Calculated properties

Crystal  Space group  experiment  Functional  Energy of formation [eV per atom]
PdSrH$_3$  Pm$\bar{3}$m  -  HSE  -0.56
FeAl  I4/mmm  FeAl (B2, Pm-3m): formation enthalpy = -50 kJ/mol  r²SCAN  -0.17
CaHAsO4  P1  -  r²SCAN  -2.01
AgMo  Pmma  -  GGA-PBE  0.50
BiSeI  Pnma  formation enthalpy = -102.7 kJ/mol (powder, 298 K, EMF of concentration cells)  HSE06+D3  -0.47
CuRbSe  P4/nmm  -  r²SCAN  -0.69
Ta3W5ReRu  P4mm  -  r²SCAN  -0.19
Co$_4$MgBaO$_7$  Imm2  -  r2SCAN+U  -1.75
CaKAs  P6$_3$/mmc  -  r²SCAN  -0.94
InLaBr$_4$  P2/c  -  optB86b-vdW  -1.54
Li2ZnGe3  P3m1  -  r²SCAN  -0.22
BaNa$_4$Sb$_2$  R$\bar{3}$m  -  r2SCAN+rVV10  -0.76
MgI$_2$  Fd$\bar{3}$m  MgI2 (P-3m1): formation enthalpy = -364 kJ/mol, or -1.258 eV/atom (298 K)  r2SCAN+rVV10  -1.22
BaNH  I4mm  BaNH (Fm-3m): formation enthalpy = -225 kJ/mol (298 K)  GGA-PBEsol  -0.68
WBa$_3$B$_2$O$_9$  P1  -  r²SCAN  -2.89
TcNiO$_3$  R3c  -  r2SCAN+rVV10  -1.49